{"compound": "fluorite-type niobium dihydride", "space_group": "Fm-3m", "system": "-2.4% uniaxial strain along [001]", "method": "PET-OMat-S (machine-learned potential)", "volume [Å³/atom]": 7.9, "experiment": "unstrained NbH2 (Fm-3m): volume = 7.92 Å³/atom (diffraction)"}
{"compound": "LuNaTe2", "space_group": "Fd-3m", "method": "r2SCAN meta-GGA", "density [g/cm³]": 6.19, "energy above competing phases [meV/atom]": 7, "cohesive energy [eV/atom]": 3.98}
{"compound": "NiPTi4", "space_group": "P4/mcc", "system": "-1.5% biaxial strain in the (100) plane", "method": "GGA-PBEsol", "remark": "doubtful", "strain normal to the (100) plane [%]": 1.734}
{"compound": "PdPtCl6", "space_group": "P-1", "method": "r2SCAN+rVV10", "holes' distance to the next band at their edge [eV]": 0.58, "electrons' least distance to the next band, among the states near their edge [eV]": 1.06, "holes' least distance to the next band, among the states near their edge [eV]": 0.18, "greater of the two carriers' density-of-states masses [mₑ]": 4.70}